In experiments on Al4SiC4 (P63mc), the bulk modulus is 182 GPa (powder, 295 K, energy-dispersive synchrotron X-ray diffraction to 6 GPa).
Task: estimate the r²SCAN result for Al4SiC4 (No. 62).
Answer: bulk modulus B0 181 GPa

Q: What does SevenNet-l3i5 (machine-learned potential) give for ZrCo4Cu (No. 216)?
A: The bulk modulus B0 is 158 GPa.

Task: estimate the r2SCAN+rVV10 result for SrPdBi3 (No. 31).
Answer: bulk modulus B0 57 GPa

Task: estimate the r²SCAN result for InTi5S8 (C2/m).
Answer: bulk modulus B0 64 GPa

Q: What does LDA give for HfMoSb4 (Cm)?
A: The bulk modulus B0 is 107 GPa.

Q: What does PET-OMat-S (machine-learned potential) give for CaYRu2Si2 (No. 99)?
A: The bulk modulus B0 is 81 GPa.

Task: estimate the r²SCAN result for CaAsOF5 (P1).
Answer: bulk modulus B0 19 GPa

Task: estimate the r²SCAN result for LiBrO4·H2O (No. 15).
Answer: bulk modulus B0 28 GPa

Task: estimate the r²SCAN result for Zr2(BO4)(AsO4) (No. 119).
Answer: bulk modulus B0 217 GPa

Q: What does r²SCAN give for Ca3Ag2Au (No. 65)?
A: The bulk modulus B0 is 44 GPa.

Task: estimate the PBEsol result for Na4Zn (No. 139).
Answer: bulk modulus B0 10 GPa

Task: estimate the r²SCAN result for Ca2PtInO6 (No. 14).
Answer: bulk modulus B0 160 GPa